Compound & Symmetry & System & Method & Remark & Result & lab value \\
\hline
Sr2CuSeO6 & I4/m & on the lattice of Sr2CuTeO6 & DFT-r2SCAN & - & magnetic moment 0.1 Bohr magnetons per atom & - \\
Au2Hf2O5 & C2/m & - & DFT-r2SCAN & - & ρ$_{calc}$ 10.28 g/cc; decomposition energy (negative if stable) 149 meV/atom; crystal binding energy relative to isolated atoms 6.17 eV per atom & - \\
PbSc & Cmcm, No. 63 & - & LAK & - & volume 27 Å³ per atom & - \\
Ca2NbBiO6 & R3 & - & DFT-PBEsol & - & computed energy gap 2.7 eV & - \\
Os$_2$IrTe$_6$ & Pnma, No. 62 & - & DFT-r2SCAN & - & volume 24 Å³ per atom & - \\
B19 VPt & Pmma & +1.6% uniaxial strain along [010] & DFT-HSE06 & - & volume 14 Å³ per atom & unstrained VPt (P4/mmm): volume 14.08 Å³/atom (diffraction) \\
Hf$_{36}$Si$_{17}$C$_{18}$Sb & P$\bar{6}$m2, No. 187 & - & DFT-r2SCAN & - & ρ$_{calc}$ 10.74 g/cc; decomposition energy (negative if stable) 123 meV/atom; crystal binding energy relative to isolated atoms 7.06 eV per atom; DOS at E$_F$ 0.35 per eV per atom & - \\
Ga$_4$Zn$_2$InMgBa$_2$ & C222, No. 21 & - & DFT-r2SCAN & - & computed energy gap 0.0 eV & - \\
CoRhPd4 & C2/m & - & DFT-r2SCAN & - & density of states at the Fermi level 0.88 per eV per atom & - \\
WTaAlO$_7$ & P6$_3$mc, No. 186 & - & r2SCAN+rVV10 & - & volume 12 Å³ per atom & - \\
ScCe$_2$Cs$_3$Te$_6$ & C2/m, No. 12 & - & r2SCAN+rVV10 shifted to the HSE06 gap & - & long-wavelength index of refraction 2.29; ε$_{inf}$ 5.25; RI at 589 nm 2.43; Δn (long-wavelength limit) 0.104; 589 nm birefringence 0.146; E$_{onset}$ (direct absorption, α = 1/μm) 3.48 eV & - \\
PbZnP$_2$ & P$\bar{4}$m2, No. 115 & - & DFT-PBEsol & - & volume 23 Å³ per atom & - \\
Ba3HfTa4O15 & P4/mbm & - & DFT-HSE06 & - & computed energy gap 3.8 eV & - \\
ordered AgGa$_{0.5}$Al$_{0.5}$Se$_2$ & I$\bar{4}$, No. 82 & N on the Se site (NSe), in the growth regime where the defect forms most readily & r2SCAN+rVV10 with HSE06 band edges & further charges may be stable & formation energy with the Fermi level at midgap 2.44 eV & - \\
ordered Sr$_{0.5}$Ca$_{0.5}$Se & P4/nmm, No. 129 & Li on the Sr site (LiSr), in the growth regime where the defect forms most readily & r2SCAN+rVV10 with HSE06 band edges & further charges may be stable & formation energy with the Fermi level at midgap 0.12 eV & - \\
L21 InMnNi$_2$(100) surface & - & terminated by half a layer of Ni over MnIn & DFT-r2SCAN & - & magnetic moment within the atomic spheres of the uppermost Ni atoms 0.72 Bohr magnetons; magnetic moment within the atomic spheres of the uppermost Mn atoms 3.84 Bohr magnetons & - \\